Computed values

rubidium thiobarbiturate (space group C2/m, monoclinic), at 300 K
functional: r2SCAN
frequency below which phonons contribute 50% of κL in 100 nm grains: 64 cm-1
frequency below which phonons contribute 90% of κL in 100 nm grains: 485 cm-1

Ca6Ag3Ge5 (space group Cm)
functional: r2SCAN
E_f: -0.6 eV atom⁻¹

V₁₁Ta₂ (space group R3̄m, rhombohedral)
functional: r2SCAN
E_f: 0.0 eV atom⁻¹

PuRbBr₃ (space group Pnma, orthorhombic)
functional: r²SCAN+U
net magnetic moment μ: 1.2 μB per atom

huntite (CaMg₃C₄O₁₂), Vac_Ca defect, in the growth that favours it most
functional: r²SCAN with HSE06 band edges
remark: further charges may be stable
defect formation energy at mid-gap: -0.18 eV

BiInNa₂I₆ (space group R3, rhombohedral), +1% biaxial strain in the (0001) plane, other dimensions held
functional: PBEsol
remark: doubtful
electron band mass: 0.54 m0

thorium monosilicide (space group Pnma, orthorhombic)
functional: r2SCAN
reflectivity (450 nm): 49 %
reflectivity (550 nm): 57 %
reflectivity (633 nm): 57 %
reflectivity (650 nm): 58 %

Zn₂IrLa (space group R3m, rhombohedral)
functional: r2SCAN
reflectivity (450 nm): 51 %
reflectivity (550 nm): 57 %
reflectivity (633 nm): 61 %
reflectivity (650 nm): 60 %

GaInMgSe₄ (space group I4̄, tetragonal)
functional: r²SCAN+rVV10
energy above the convex hull: 6 meV atom⁻¹
cohesive energy (E_coh): 3.53 eV atom⁻¹
mass density: 4.72 g/cc

amorphous Ge30Si10Sb9Se51
functional: r²SCAN+D3
remark: a learned potential made the glass
formation energy per atom (ΔEf): -0.165 eV atom⁻¹

beta-trisilicon tetranitride, C_N–Ge_Si
functional: HSE06
remark: some electrons of C_N–Ge_Si(-3) may be the host's own
(3-/-) thermodynamic transition level above the valence band edge: 5.36 eV
(3-/-) thermodynamic transition level below the conduction band edge: 0.42 eV

Zn₃AuCa₂ (space group Fmmm, orthorhombic)
functional: r2SCAN
Au 5d electron count per atom (filled states): 9.8
gold 5d band centre (filled states only, Fermi level at zero): -4.74 eV
Zn 3d electron count per atom (filled states): 10
zinc 3d band centre (filled states only, Fermi level at zero): -7.42 eV

KGdGeSe4 (space group P21)
functional: r²SCAN+rVV10
θCW: -0.62 K

C15 Ir₂Sc
functional: B3LYP
E_f: -0.9 eV atom⁻¹
expt.: formation enthalpy = -199 kJ/mol (by direct synthesis calorimetry)

SnP₄O₁₂ (space group Pbcn, orthorhombic)
functional: r2SCAN
mean atomic volume: 14 Å³ per atom

CuTlK₂Cl₅ (space group P4/mmm, tetragonal)
functional: r²SCAN+rVV10
saturation magnetisation μ_0M_s: 0.025 T
spin polarization ratio at the Fermi level: -14 %

Li4RhIrO6 (space group C2)
functional: r2SCAN
avg. Bader vol. (Li): 2.9 Å³
avg. Bader vol. (Rh): 11.1 Å³
avg. Bader vol. (Ir): 11.3 Å³
avg. Bader vol. (O): 12.3 Å³

MoCs₂Cl₄IBr (space group I4mm, tetragonal)
functional: BEEF-vdW
electronic DOS in a window of about ±0.2 eV centered on the Fermi energy: 0.748 states/eV per atom
near-EF spin polarization: 100 %
largest atomic spin magnetic moment: 1.727 μB

Mn₆C (space group Cmcm, orthorhombic)
functional: r2SCAN
bulk modulus B0: 78 GPa

CuMgInTe3 (space group C2221)
functional: r2SCAN
mean atomic volume: 31 Å³ per atom

titanium diantimonide (space group I4/mcm, tetragonal), hole carriers
functional: HSE06 + spin-orbit coupling
Seebeck coefficient at 600 K and a carrier concentration of 1e+18 cm⁻³: -31 μV/K
Seebeck coefficient at 600 K and a carrier concentration of 1e+19 cm⁻³: -30 μV/K
Seebeck coefficient at 600 K and a carrier concentration of 1e+20 cm⁻³: -28 μV/K
Seebeck coefficient at 600 K and a carrier concentration of 1e+21 cm⁻³: 27 μV/K

InGa3N4 (space group P-43m)
functional: r2SCAN
remark: signs depend on the cell's orientation
piezo coefficient d14: 3.4 pC/N

AuRu₄Zr₅ (space group P4/mmm, tetragonal)
functional: r2SCAN
bulk resistivity times mean free path along the axis where the product is largest: 39.4 ×10⁻¹⁶ Ω m²

BaIn2Se4 (space group I422)
functional: rev-vdW-DF2
electron band mass: 0.22 m0